{"formula": "GaTiPN4", "sg": "I-4, no. 82", "xc": "hybrid DFT (HSE06)", "calculated band gap [eV]": 3.39}
{"formula": "ytterbium silver oxide (YbAgO2)", "sg": "R-3m, no. 166", "xc": "hybrid DFT (HSE06)", "calculated band gap [eV]": 3.63}
{"formula": "Cd3InO4", "sg": "I-42m", "xc": "DFT (r2SCAN)", "calculated band gap [eV]": 0.00}
{"formula": "lithium terbium holmium telluride (Li4TbHo3Te8)", "sg": "R-3m, no. 166", "xc": "hybrid DFT (HSE06)", "remark": "4f levels left out", "calculated band gap [eV]": 1.55}
{"formula": "Li5NCl2", "sg": "R-3m, no. 166", "xc": "hybrid DFT (HSE06)", "calculated band gap [eV]": 3.13}
{"formula": "Pd(O2)Cl2", "sg": "P-1", "xc": "hybrid DFT (HSE06)", "calculated band gap [eV]": 2.68}
{"formula": "HfZrN2O", "sg": "I4mm, no. 107", "xc": "DFT (LDA)", "calculated band gap [eV]": 1.67}
{"formula": "niobium bromide (NbBr5)", "sg": "P-1, no. 2", "case": "geometry from r2SCAN plus rVV10 nonlocal correlation", "xc": "G0W0@PBE", "calculated band gap [eV]": 2.99, "expt.": "NbBr5 (phase not stated): band gap 2.0 eV"}
{"formula": "Be2Ge3O8", "sg": "Pmn2_1, no. 31", "xc": "hybrid DFT (HSE06)", "calculated band gap [eV]": 3.90}
{"formula": "Zr9Pd11", "sg": "I4/m", "xc": "DFT (LDA)", "calculated band gap [eV]": 0.00}
{"formula": "CrP4O11", "sg": "P2_1/c, no. 14", "xc": "hybrid DFT (HSE06)", "calculated band gap [eV]": 3.98}
{"formula": "indium titanium tungsten nitride (InTiWN2)", "sg": "P4mm, no. 99", "xc": "DFT (r2SCAN)", "calculated band gap [eV]": 0.00}
{"formula": "GeS", "sg": "Cmcm, no. 63", "xc": "hybrid DFT (HSE06)", "calculated band gap [eV]": 0.83, "expt.": "GeS (phase not stated): band gap 1.65 eV (direct)"}
{"formula": "copper oxide (Cu2O)", "sg": "Pn-3m, no. 224", "case": "at p = 4 GPa", "xc": "DFT (r2SCAN)", "calculated band gap [eV]": 0.86, "expt.": "Cu2O (cuprite, Pn-3m) at ambient pressure: band gap 2.17 eV"}
{"formula": "actinium plutonium telluride (AcPuTe2)", "sg": "R-3m, no. 166", "xc": "hybrid DFT (HSE06)", "calculated band gap [eV]": 0.00}
{"formula": "thallium samarium scandium telluride (Tl3SmSc2Te6)", "sg": "C2/m, no. 12", "xc": "hybrid DFT (HSE06)", "remark": "4f levels left out", "calculated band gap [eV]": 0.68}
{"formula": "zinc hafnium nitride (ZnHfN2)", "sg": "P3m1, no. 156", "case": "uniaxial strain ∥ [0001]: +3%", "xc": "hybrid DFT (HSE06)", "calculated band gap [eV]": 2.82}
{"formula": "Hf2SnS4Te2", "sg": "Cm, no. 8", "xc": "HISS", "calculated band gap [eV]": 0.00}
{"formula": "lithium gallium tin oxide (LiGaSnO4)", "sg": "Imma, no. 74", "xc": "hybrid DFT (HSE06)", "calculated band gap [eV]": 4.52}
{"formula": "indium iodide (InI7)", "sg": "P-1, no. 2", "xc": "hybrid DFT (HSE06)", "calculated band gap [eV]": 1.59}
{"formula": "intermetallic Zr4MgSn", "sg": "I422, no. 97", "case": "in the unit cell of Zr4AlSn", "xc": "DFT (r2SCAN)", "calculated band gap [eV]": 0.00}
{"formula": "potassium manganese tin chloride (KMnSnCl5)", "sg": "C2/c, no. 15", "xc": "hybrid DFT (HSE06)", "calculated band gap [eV]": 3.89}
{"formula": "tantalum chromium aluminum carbide (Ta3CrAl2C2)", "sg": "P3m1, no. 156", "xc": "DFT (r2SCAN)", "calculated band gap [eV]": 0.00}
{"formula": "potassium strontium bromide (K2Sr3Br8)", "sg": "C2/m, no. 12", "xc": "hybrid DFT (HSE06)", "calculated band gap [eV]": 5.73}
{"formula": "NaCu3MnS4", "sg": "P-43m", "xc": "hybrid DFT (HSE06)", "calculated band gap [eV]": 0.00}
{"formula": "Ti2TaVC4", "sg": "P2/m", "xc": "N12-SX", "calculated band gap [eV]": 0.00}
{"formula": "copper scandium sulfide (CuScS2)", "sg": "C2/m, no. 12", "xc": "hybrid DFT (HSE06)", "calculated band gap [eV]": 1.98, "expt.": "CuScS2 (P3m1): band gap 2.05 eV (powder, diffuse reflection spectroscopy)"}
{"formula": "intermetallic Mn2Pt6Ni", "sg": "Fmmm, no. 69", "xc": "PBEsol+DMFT", "remark": "not the ground state", "calculated band gap [eV]": 0.00}
{"formula": "hafnium tantalum palladium antimonide (Hf3TaPd2Sb6)", "sg": "Fmm2, no. 42", "xc": "hybrid DFT (HSE06)", "calculated band gap [eV]": 0.00}
{"formula": "intermetallic TaPd9Al2", "sg": "P4/mmm, no. 123", "xc": "DFT (r2SCAN)", "calculated band gap [eV]": 0.00}
{"formula": "tungsten beryllium boride (W3BeB3)", "sg": "Cmcm, no. 63", "xc": "DFT (r2SCAN)", "calculated band gap [eV]": 0.00}
{"formula": "Sc2I2Br", "sg": "C2/m, no. 12", "xc": "r2SCAN+rVV10", "calculated band gap [eV]": 0.60}